DFT results

1. AlBNAs [R3m], -2% uniaxial strain along [0001]: PBE+rVV10L cell volume per atom 12 Å^3/atom
2. MnMgRb2F6 [Fm-3m]: DFT-r2SCAN cell volume per atom 14 Å^3/atom
3. Ni3Y2S2 [R-3m]: DFT-PBEsol cell volume per atom 16 Å^3/atom
4. Sr2KPCl2 [P-3m1]: DFT-r2SCAN cell volume per atom 30 Å^3/atom
5. Pb7MgPr [F-43m]: r2SCAN+rVV10 cell volume per atom 30 Å^3/atom
6. wurtzite BeO [P63mc]: DFT-PBE cell volume per atom 7 Å^3/atom; vs observed: volume = 6.90 Å³/atom (diffraction)
7. Cu3K3As2 [R-3m]: DFT-r2SCAN cell volume per atom 24 Å^3/atom
8. hexagonal WC: DFT-PBEsol cell volume per atom 10 Å^3/atom; vs observed: volume = 10.38 Å³/atom (300 K, diffraction)
9. CrSrO3 [Pm-3m]: r2SCAN+U cell volume per atom 11 Å^3/atom
10. Cr3Si-type PtTi3: DFT-r2SCAN cell volume per atom 16 Å^3/atom; vs observed: volume = 15.91 Å³/atom (diffraction)
11. Ni9Se6S2 [Fm-3m]: DFT-PBE cell volume per atom 17 Å^3/atom
12. GaInBAs3 [Imm2]: DFT-PBEsol cell volume per atom 21 Å^3/atom